Computed values

Crystal  Space group  Case  Functional  Result  experiment
HgB2GeO6  No. 148  -0.75% biaxial strain in the (11-20) plane  DFT (PBEsol)  atomic volume 10.0 Å³ per atom  -
FeSrOSe  No. 36  -  r2SCAN shifted to the HSE06 gap  na(589 nm) 2.42; RI at 589 nm (along b) 2.19; index of refraction along c at a wavelength of 589 nm 2.25  -
SnIn6Te10  No. 5  -  hybrid DFT (HSE06)  calculated smallest direct band-gap energy Eg,dir 1.55 eV; calculated SOC-corrected band gap 1.33 eV; calculated minimum vertical band gap in the presence of SOC 1.43 eV  -
TlYSi2O6  C2/c  -  DFT (r2SCAN)  energy separation between the two highest valence bands 0.15 eV  -
W4STe7  No. 6  neutral W self-interstitial, 24-atom cell  r2SCAN+rVV10  calculated occupied-unoccupied gap 0.000 eV  -
Al11Cr4  No. 2  -  DFT (r2SCAN)  C45 5.2 GPa; C46 -2.1 GPa; C56 4.1 GPa  -
Ti2NiIr  Fm-3m  (111) surface, ending in half a plane of Ni over Ti  DFT (r2SCAN)  E_vac − EF 3.46 eV  -
Si3C  No. 115  -  DFT (r2SCAN)  mean Si Bader volume 13.5 Å^3; mean C Bader volume 18.3 Å^3  -
β-AgK2F4  -  -  DFT (r2SCAN)  net magnetic moment μ 0.14 μB/atom  -
Sn2GeSiO8  No. 12  -  DFT (PBEsol)  ΔEf -1.91 eV per atom  -
PtPdTe2  No. 164  3 + 3 superlattice  SevenNet-l3i5 (machine-learned potential)  ΔEf -0.31 eV per atom  -
RbPtO6I  P312  on the lattice of KPtO6I  MACE-MPA-0 (machine-learned potential)  Voigt–Reuss–Hill shear modulus 24.22 GPa; Young's modulus E in the Hill approximation 63.75 GPa; elastic stiffness c11 130.8 GPa; elastic stiffness c12 60.14 GPa; elastic stiffness c13 34.36 GPa; elastic stiffness c33 57.75 GPa  -
FeCuSe4  No. 14  -  DFT (r2SCAN)  atomic volume 19.2 Å³ per atom  -
alpha-Al2O3  -  N replacing O neighboring a H interstitial  DFT (r2SCAN)  (2+/+) level relative to the valence band maximum -0.32 eV; (+/0) level relative to the valence band maximum 0.36 eV; (0/2-) level relative to the valence band maximum 6.06 eV  -
CrTlO2Cl2  No. 25  -  vdW-DF2  ΔEf -1.29 eV per atom  -
BiTe  Fm-3m  -1.5% biaxial strain in the (001) plane  GFN1-xTB (tight binding)  atomic volume 29.9 Å³ per atom  unstrained BiTe (Fm-3m): volume = 33.85 Å³/atom (diffraction)